First-principles data

Task: estimate the DFT (r2SCAN) result for orthorhombic NdPt3Be2 (Cmmm, #65) (remark: 4f levels left out).
Answer: calculated E_gap 0.00 eV

Task: estimate the r2SCAN+rVV10 result for orthorhombic La4AuO4I3 (Amm2, #38).
Answer: calculated E_gap 2.88 eV

Q: What does hybrid DFT (HSE06) give for PdGa2Br6Cl2 (C2/m)?
A: The calculated E_gap is 2.80 eV.

Q: What does hybrid DFT (HSE06) give for tetragonal Cu2ZnSnSe4 (I-42m, #121)?
A: The calculated E_gap is 0.61 eV.
When Cu2ZnSnSe4 (I-4) is measured, the band gap is 0.96 eV (300 K, direct, optical absorption).

Q: What does hybrid DFT (HSE06) give for monoclinic Sr2Ag4AlPbGe2 (C2, #5)?
A: The calculated E_gap is 0.00 eV.

Q: What does HSE12s give for rhombohedral TaMoSi3C5 (R3m, #160)?
A: The calculated E_gap is 0.00 eV.

Task: estimate the r2SCAN+U result for orthorhombic Bi2CoSbO8 (Cmmm, #65).
Answer: calculated E_gap 0.00 eV

Q: What does SG4 give for the (100) surface of orthorhombic Ba2MgAsSb (Cmc21, #36) (slab thickness = 7.1 Å)?
A: The calculated E_gap is 0.39 eV.

Q: What does rev-vdW-DF2 give for trigonal SrAt2 (P-3m1, #164) (constrained to the CaAt2 lattice)?
A: The calculated E_gap is 2.89 eV.

Q: What does r2SCAN+rVV10 give for monoclinic SnGeO2 (Pc, #7) ((010) in-plane biaxial strain of +0.5%)?
A: The calculated E_gap is 1.97 eV.

Task: estimate the TM result for monoclinic HfZr2S2TeSe3 (Cm, #8).
Answer: calculated E_gap 0.15 eV

Q: What does HISS+SOC give for Y3Si2N3O4 (I-4m2) (on the lattice of La3Si2N3O4)?
A: The calculated E_gap is 3.10 eV.

Q: What does r2SCAN+U give for trigonal FeZrSbO6 (P312, #149)?
A: The calculated E_gap is 2.58 eV.

Task: estimate the HSE06+D3(BJ) result for Sb2Te2S (C2/m).
Answer: calculated E_gap 0.16 eV

Q: What does hybrid DFT (HSE06) give for tetragonal Rb3VCl7 (P4/mbm, #127)?
A: The calculated E_gap is 1.99 eV.

Task: estimate the hybrid DFT (HSE06) result for monoclinic K2MgHfS4 (P2/m, #10).
Answer: calculated E_gap 2.34 eV

Q: What does TASK give for monoclinic Mo4WAl (C2/m, #12)?
A: The calculated E_gap is 0.00 eV.

Task: estimate the DD-r2SCANH with spin-orbit coupling result for monoclinic BaHSi2B2O8F (Cm, #8).
Answer: calculated E_gap 9.55 eV

Q: What does DFT (r2SCAN) give for LiNbO3-type ZnTiO3?
A: The calculated E_gap is 3.28 eV.
Experiment gives ZnTiO3 (R-3) a band gap of 3.1 eV.

Q: What does hybrid DFT (HSE06) give for monoclinic LiBaBiSe3 (P21/m, #11)?
A: The calculated E_gap is 2.10 eV.

Task: estimate the hybrid DFT (HSE06) result for orthorhombic BN (Fmm2, #42).
Answer: calculated E_gap 4.68 eV
As measured, BN (hexagonal, P63/mmc) has a band gap of 6.4 eV (approximate).

Task: estimate the DFT (r2SCAN) result for L12 PdCu3 (Pm-3m, #221) (external pressure of 1.5 GPa).
Answer: calculated E_gap 0.00 eV
Measurements on PdCu3 (Fm-3m) at ambient pressure find a band gap of 0 eV (a metal, no gap).

Q: What does hybrid DFT (HSE06) give for PdS2Cl6 (P-1)?
A: The calculated E_gap is 2.87 eV.

Q: What does DFT (r2SCAN) give for cubic In4TeN3 (Pm-3m, #221)?
A: The calculated E_gap is 0.00 eV.

Q: What does r2SCAN+rVV10 give for orthorhombic Cr2S2ClI (Pmm2, #25)?
A: The calculated E_gap is 0.72 eV.

Q: What does hybrid DFT (HSE06) give for tetragonal CdMgS2 (I-42d, #122) (constrained to the PbMgS2 lattice)?
A: The calculated E_gap is 2.49 eV.

Task: estimate the hybrid DFT (HSE06) result for scheelite-type BaMoO4 (+3% strain along the [100] axis, no transverse cell relaxation).
Answer: calculated E_gap 5.66 eV
Experimentally, unstrained BaMoO4 (I41/a) has a band gap of 4.43 eV (Urbach fit of absorption edge).

Q: What does hybrid DFT (HSE06) give for rhombohedral Ba2TlVO6 (R-3, #148) (constrained to the Ba2TlNbO6 lattice) (remark: doubtful)?
A: The calculated E_gap is 2.06 eV.

Q: What does hybrid DFT (HSE06) give for MoSi2-type Ti2Pd ((110) in-plane biaxial strain of +1.5%)?
A: The calculated E_gap is 0.00 eV.

Task: estimate the hybrid DFT (HSE06) result for cubic CuAu3Sn4Sb4 (P-43m, #215).
Answer: calculated E_gap 0.00 eV

Q: What does DFT (LDA) give for TiGe2O6 (P-31m)?
A: The calculated E_gap is 2.04 eV.

Task: estimate the hybrid DFT (HSE06) result for YInO3 (Pnma) (+3% biaxial strain in the (001) plane).
Answer: calculated E_gap 4.04 eV
Measurements on unstrained YInO3 (P63cm) find a band gap of 3.8 eV (powder, diffuse reflectance edge).